First-principles data

Within r²SCAN, gamma-MoC is found to have an elastic Debye temperature of 811.7 K. In experiments on MoC (phase not stated), the Debye temperature is 620 K.
Within HISS+SOC, tetragonal Cs2SnCl2I2 (space group #139) is found to have an elastic Debye temperature of 121.4 K.
Within r²SCAN, tetragonal ordered PdAl0.5Ga0.5 (space group #123) (2:2 superlattice) is found to have an elastic Debye temperature of 292.2 K.
Within PET-OMat-S (machine-learned potential), orthorhombic SrAg2Al (space group #63) is found to have an elastic Debye temperature of 185.2 K.
hexagonal ordered Ba0.875Ca0.125O (space group #187) was studied in rigid-ion Morse (force field), where its elastic Debye temperature equals 257.2 K.
Within r²SCAN, TaPtSi (space group Pnma) is found to have an elastic Debye temperature of 317.7 K. As measured, TaPtSi (Pnma) has a Debye temperature of 318 K (polycrystal, calorimetric, low-temperature specific heat).
Within PBEsol, cubic Pd2AlSn3 (space group #224) is found to have an elastic Debye temperature of 228.2 K.
trigonal Be3Hg2ZnS6 (space group #156) was studied in PBEsol, where its elastic Debye temperature equals 303.7 K.
Within PBEsol, rhombohedral RbMgAs3O6 (space group #146) is found to have an elastic Debye temperature of 236.6 K.
monoclinic Nb2MoSiGe5 (space group #5) was studied in r²SCAN, where its elastic Debye temperature equals 522.5 K.
tetragonal YSeF (space group #129) was studied in PBEsol, where its elastic Debye temperature equals 386.3 K.
trigonal KIrS2 (space group #164) was studied in PBEsol, where its elastic Debye temperature equals 317.9 K.
Within r²SCAN, monoclinic ordered In0.5Al0.5S (space group #15) is found to have an elastic Debye temperature of 200.9 K.
orthorhombic ordered K0.75Rb0.25F (space group #65) was studied in PBEsol, where its elastic Debye temperature equals 294.4 K.
trigonal Cd3ZnS2Te2 (space group #156) was studied in r²SCAN, where its elastic Debye temperature equals 198.1 K.
trigonal MgZn2F6 (space group #162) was studied in PBEsol, where its elastic Debye temperature equals 454.2 K.